Calculated properties

Crystal & Symmetry & System & Functional & Mean atomic volume [Å³ per atom] & experimental value \\
\hline
CdTi(BO$_{3}$)$_{2}$ & R$\bar{3}$c & - & r2SCAN+rVV10 & 10.1 & - \\
B1 sodium fluoride & - & under an applied pressure of 4.5 GPa & r2SCAN+rVV10 & 11.1 & NaF (Fm-3m) at ambient pressure: volume = 12.44 Å³/atom (303 K, diffraction) \\
Li$_{2}$YScO$_{4}$ & P2/c & - & r2SCAN & 11.2 & - \\
ZnO & F-43m & - & PBE & 12.3 & ZnO (P63mc): volume = 11.80 Å³/atom (diffraction) \\
TlAsO$_{3}$ & Pbcm & - & PBE & 18.6 & - \\
AuGa2 & Fm-3m & - & PET-OMAD-S (machine-learned potential) & 18.7 & volume = 18.57 Å³/atom (diffraction) \\
Cs$_{4}$Fe$_{3}$F$_{13}$ & P2/m & - & r2SCAN+U & 17.8 & - \\
FeCo$_{3}$PtNi$_{3}$ & Pmm2 & uniaxial strain ε = +2.4% along [010] & MACE-MPA-0 (machine-learned potential) & 12.0 & - \\
MgZr & P4/nmm & - & r2SCAN & 23.0 & - \\
BaAg$_{2}$GeSe$_{4}$ & I222 & - & r2SCAN+rVV10 & 26.4 & volume = 26.44 Å³/atom (diffraction) \\
HoMn$_{2}$Si$_{2}$ & I4/mmm & - & r2SCAN & 15.6 & volume = 15.93 Å³/atom (diffraction) \\
β-hafnium nitride bromide & R$\bar{3}$m & - & r2SCAN+D4 & 18.6 & HfNBr (Pmmn): volume = 21.12 Å³/atom (diffraction) \\
SrTi$_{3}$Sn$_{5}$ & P6/mmm & - & r2SCAN & 24.1 & - \\
ordered CsBr$_{2.25}$Cl$_{0.75}$ & Pm & - & r2SCAN+rVV10 & 36.0 & - \\
La$_{2}$Mn$_{2}$O$_{3}$Se$_{2}$ & I4/mmm & - & r2SCAN & 18.0 & - \\
B2 RuGa & - & - & PET-OMAD-S (machine-learned potential) & 13.3 & volume = 13.64 Å³/atom (diffraction) \\
CdFeF$_{6}$ & P$\bar{1}$ & - & r2SCAN+U & 13.4 & - \\
NbGaAl$_{2}$ & I4/mmm & - & r2SCAN & 15.8 & - \\
NaSiO & P$\bar{3}$m1 & - & rev-vdW-DF2 & 15.6 & - \\
Ta4SiC3 & P63/mmc & - & PBE & 12.5 & - \\
HfMoO$_{5}$ & C2/c & - & PBE & 17.6 & - \\
HfNbSi$_{2}$ & P4/mmm & - & optB86b-vdW & 17.9 & - \\
YMgCoH$_{6}$ & F$\bar{4}$3m & - & r2SCAN & 8.3 & - \\
AlAs (aluminum arsenide) & - & - & SevenNet-l3i5 (machine-learned potential) & 23.6 & volume = 22.67 Å³/atom (diffraction) \\
ordered Al$_{0.5}$In$_{0.5}$P & P$\bar{4}$m2 & - & PBE & 23.4 & - \\
Ni2ZrTe4 & P-3m1 & - & r2SCAN+rVV10 & 22.0 & - \\
zinc blende cadmium sulfide & - & uniaxial strain ε = +1.2% along [111] & PBE+D4 & 25.3 & unstrained CdS (F-43m): volume = 24.81 Å³/atom (diffraction) \\
B3 beryllium telluride & - & under an applied pressure of 2 GPa & GFN1-xTB (tight binding) & 21.0 & - \\
hcp cadmium & - & - & WC & 20.5 & volume = 21.59 Å³/atom (diffraction) \\
AlB$_{2}$ (aluminum diboride) & P6/mmm & - & r2SCAN & 8.4 & - \\
SrMnO2 & C2/m & - & r2SCAN+U & 13.8 & - \\
rock salt strontium sulfide & - & under an applied pressure of 8 GPa & LDA & 23.3 & SrS (Fm-3m) at ambient pressure: volume = 27.26 Å³/atom (diffraction) \\